When hcp Cd (No. 194) is calculated with optB86b-vdW, the G (polycrystalline average) is 18.1 GPa, the isotropic Young's modulus is 48.6 GPa, the Poisson's ratio of a randomly oriented polycrystal is 0.341, the second-order elastic constant C11 is 99.6 GPa, the second-order elastic constant C12 is 51.4 GPa and the second-order elastic constant C13 is 35.7 GPa. When Cd (P63/mmc) is measured, the shear modulus is 25.1 GPa, the Young's modulus is 49.9 GPa (isotropic), the Poisson's ratio is 0.3 (isotropic), the C11 is 121 GPa (hcp, single crystal), the C12 is 39.5 GPa (single crystal, 300 K) and the C13 is 39.9 GPa (single crystal, 300 K).

We ran HSE on O'3-NaNiO2 (C2/m) and found that its G (polycrystalline average) is 83.6 GPa, its isotropic Young's modulus is 206 GPa, its Poisson's ratio of a randomly oriented polycrystal is 0.231, its second-order elastic constant C11 is 212 GPa, its second-order elastic constant C12 is 72.1 GPa and its second-order elastic constant C13 is 54.1 GPa.

We ran optB88-vdW on cubic W (No. 229) and found that its G (polycrystalline average) is 144 GPa, its isotropic Young's modulus is 374 GPa, its Poisson's ratio of a randomly oriented polycrystal is 0.297, its second-order elastic constant C11 is 514 GPa, its second-order elastic constant C12 is 203 GPa and its second-order elastic constant C13 is 203 GPa. Experimentally, it has a shear modulus of 150 GPa (approximate), a Young's modulus of 400 GPa (bcc), a Poisson's ratio of 0.28 (wire), a C11 of 501 GPa (cubic, single crystal, 293 K) and a C12 of 204.4 GPa (single crystal, 300 K).

We ran rev-vdW-DF2 on rock-salt EuSe and found that its G (polycrystalline average) is 34.4 GPa, its isotropic Young's modulus is 83.5 GPa, its Poisson's ratio of a randomly oriented polycrystal is 0.212, its second-order elastic constant C11 is 132 GPa, its second-order elastic constant C12 is 6.7 GPa and its second-order elastic constant C13 is 6.7 GPa. Measurements on it find a C11 of 116 GPa (cubic, 77 K) and a C12 of 12 GPa (cubic, 77 K).

When Nb2AlC MAX phase is calculated with r2SCAN+rVV10, the G (polycrystalline average) is 122 GPa, the isotropic Young's modulus is 300 GPa, the Poisson's ratio of a randomly oriented polycrystal is 0.235, the second-order elastic constant C11 is 332 GPa, the second-order elastic constant C12 is 109 GPa and the second-order elastic constant C13 is 125 GPa. In experiments on Nb2AlC (P63/mmc), the shear modulus is 117 GPa (polycrystal, ultrasonic speeds of sound), the Young's modulus is 286 GPa (polycrystal, ultrasonic speeds of sound) and the Poisson's ratio is 0.21.

We ran RPBE on anti-NiAs-type CrH and found that its G (polycrystalline average) is 153 GPa, its isotropic Young's modulus is 378 GPa, its Poisson's ratio of a randomly oriented polycrystal is 0.233, its second-order elastic constant C11 is 413 GPa, its second-order elastic constant C12 is 158 GPa and its second-order elastic constant C13 is 133 GPa.

We ran HSE on rutile FeF2 (P42/mnm) and found that its G (polycrystalline average) is 35.1 GPa, its isotropic Young's modulus is 94.5 GPa, its Poisson's ratio of a randomly oriented polycrystal is 0.348, its second-order elastic constant C11 is 123 GPa, its second-order elastic constant C12 is 92.2 GPa and its second-order elastic constant C13 is 85.7 GPa. Experiment gives FeF2 (P42/mnm) a C11 of 126.5 GPa (1.5 K), a C12 of 92.75 GPa (298 K) and a C13 of 93 GPa (at 1.5 K).

When ZnWO4 (P2/c) is calculated with MS2, the G (polycrystalline average) is 53.3 GPa, the isotropic Young's modulus is 144 GPa, the Poisson's ratio of a randomly oriented polycrystal is 0.348, the second-order elastic constant C11 is 237 GPa, the second-order elastic constant C12 is 112 GPa and the second-order elastic constant C13 is 125 GPa.

When cubic TlCl (No. 221) is calculated with r²SCAN, the G (polycrystalline average) is 11.2 GPa, the isotropic Young's modulus is 29.7 GPa, the Poisson's ratio of a randomly oriented polycrystal is 0.324, the second-order elastic constant C11 is 47.2 GPa, the second-order elastic constant C12 is 18.6 GPa and the second-order elastic constant C13 is 18.6 GPa. In experiments on it, the shear modulus is 9 GPa, the Young's modulus is 25 GPa, the Poisson's ratio is 0.324 (CsCl type, 298 K, Hill average from single-crystal constants, ultrasonic pulse), the C11 is 40.3 GPa (cubic, single crystal, 298 K) and the C12 is 15.3 GPa (single crystal).